DFT results

formula & symmetry & system & theory & remark & result & experiment \\
\hline
Ti$_2$CuAl & P4/mmm & - & DFT-r2SCAN & - & lowest q = 0 optical phonon frequency ν$_{opt}$ (minus sign if imaginary) 161.8 1/cm & - \\
Rb$_2$Pb$_3$O$_7$ & P2/m & - & r2SCAN+rVV10 & - & V/N 18.1 Å3/atom & - \\
NaCdF3 & R3c & - & DFT-r2SCAN & - & ε$_∞$ 2.19; lowest optical phonon frequency ω$_{opt}$(Γ) 120 1/cm; frequency of the highest optical mode at the Γ point (LO–TO splitting included) 451 1/cm & - \\
C & Fd-3m & - & RPBE & - & V/N 5.8 Å3/atom & volume 5.67 Å³/atom (293 K, diffraction) \\
TbZn$_2$ & Imma & - & DFT-PBE & 4f moments left out & magnetic moment per atom 0.00 μB/atom & - \\
distorted infinite-layer CaFeO$_2$ & - & - & r2SCAN+U & - & shear modulus 48 GPa; Young's modulus E 126 GPa & - \\
Li$_2$CP$_2$ & I4/mmm & - & WC & - & calculated direct band gap 0.895 eV & - \\
mitrofanovite Pt$_3$Te$_4$ & - & - & rev-vdW-DF2 & - & magnetic moment per atom 0.00 μB/atom & - \\
Y2Co2In & Cmmm & - & DFT-r2SCAN & - & largest local moment 1.55 Bohr magnetons; magnetic polarization J 0.00 T; modulus of the electron spin polarization P(E$_F$) 0.0 %; energy of the lowest non-ferromagnetic order relative to the ferromagnetic state -35 meV per magnetic atom & - \\
CsAg$_3$S$_2$ & P$\bar{3}$m1 & - & r2SCAN+rVV10 & - & magnetic moment per atom 0.00 μB/atom & - \\
VMo2B2 & P4/mbm & - & DFT-r2SCAN & - & theoretical density 8.14 g/cm3; formation energy ΔE$_{cp}$ relative to the most competing phases -27 meV/atom; atomization energy per atom 6.28 eV per atom; DOS at the Fermi level 0.49 per eV per atom & - \\
L12 TaIr$_3$ & Pm$\bar{3}$m & - & PET-OMAD-S (machine-learned potential) & - & enthalpy of formation -0.69 eV per atom & - \\
WC-type NbN & - & biaxial ε$_∥$ = +2%, (11$\bar{2}$0) plane & DFT-PBE & - & lowest q = 0 optical phonon frequency ν$_{opt}$ (minus sign if imaginary) 464.3 1/cm & - \\
rock-salt NaI & - & P = 2 GPa & PET-OMAD-S (machine-learned potential) & - & longitudinal wave velocity of the polycrystalline aggregate 3.130 km/s; v$_t$ (polycrystal) 1.670 km/s; θ$_D$ from elastic constants 179.2 K & NaI (Fm-3m) at ambient pressure: longitudinal speed of sound 2.72 km/s (298 K); NaI (NaCl structure, Fm-3m) at ambient pressure: transverse speed of sound 1.518 km/s (polycrystal, derived from elastic constants and density, VRH average); NaI (cubic, Fm-3m) at ambient pressure: Debye temperature 164 K (single crystal) \\
VS & Cmcm & - & r2SCAN+rVV10 & - & theoretical density 4.44 g/cm3; formation energy ΔE$_{cp}$ relative to the most competing phases 5 meV/atom; atomization energy per atom 5.34 eV per atom & VS (phase not stated): density 4.89 g/cm³ \\
NaAlTe2 & I-42d & - & DFT-r2SCAN & - & magnetic moment per atom 0.00 μB/atom & - \\
PtCuAl3 & P3m1 & - & SevenNet-0 (machine-learned potential) & - & lowest q = 0 optical phonon frequency ν$_{opt}$ (minus sign if imaginary) 86.66 1/cm & - \\
Rb$_2$Co$_2$O$_5$ & R32 & - & DFT-r2SCAN & - & magnetic moment per atom 0.00 μB/atom & - \\
K$_2$TeO$_3$ & P6$_3$ & - & DFT-PBE & - & magnetic moment per atom 0.00 μB/atom & - \\
LaZrF7 & P21 & - & r2SCAN+rVV10 & - & V/N 17.0 Å3/atom & - \\
InAuPdAg & P3m1 & - & DFT-PBEsol & - & lowest q = 0 optical phonon frequency ν$_{opt}$ (minus sign if imaginary) 100.5 1/cm & - \\
Ni$_3$CdInS$_2$ & R$\bar{3}$m & - & DFT-PBEsol & - & enthalpy of formation -0.43 eV per atom & - \\
Na$_4$Ti$_3$OsO$_{12}$ & P2$_1$/c & - & DFT-r2SCAN & - & magnetic moment per atom 0.00 μB/atom & - \\
Ca$_2$AlVO$_6$ & R$\bar{3}$ & - & DFT-r2SCAN & - & theoretical density 4.11 g/cm3; formation energy ΔE$_{cp}$ relative to the most competing phases 50 meV/atom; atomization energy per atom 6.06 eV per atom & - \\
Re2Se3S & Imm2 & - & r2SCAN+rVV10 & - & magnetic moment per atom 0.00 μB/atom & - \\
ZrAsBr & P3m1 & 2D slab, 2 layers thick & optB88-vdW & - & cleavage energy 0.38 J/m² & - \\
ordered In$_{0.5}$Al$_{0.5}$P & P$\bar{4}$m2 & -3.6% axial strain in the [100] direction & DFT-PBEsol & - & calculated direct band gap 1.471 eV & In0.5Al0.5P (alloy, F-43m): smallest direct gap 2.69 eV (film, 5 K) \\
ThRhGa & P$\bar{6}$2m & - & r2SCAN+rVV10 & - & calculated E$_{gap}$ 0.00 eV & - \\
VPO$_3$ & - & 2D slab, bilayer, 180° twist, O on top of O & PBE+D3(BJ) & doubtful: the cells may be in different spin or electronic states, so their differences needn't come from the stated change & interlayer binding energy E$_b$ of the two sheets -0.881 J/m² & - \\
B2 MgAg & Pm-3m & - & DFT-r2SCAN & without LO-TO splitting & highest optical phonon frequency at Γ 205 1/cm & - \\
AlB2-type YB2 & P6/mmm & +1% uniaxial strain along [11-20] & MACE-MPA-0 (machine-learned potential) & - & lowest q = 0 optical phonon frequency ν$_{opt}$ (minus sign if imaginary) 321.8 1/cm & - \\
NbOSBr & C2/m & - & r2SCAN+rVV10 & - & V/N 21.2 Å3/atom & - \\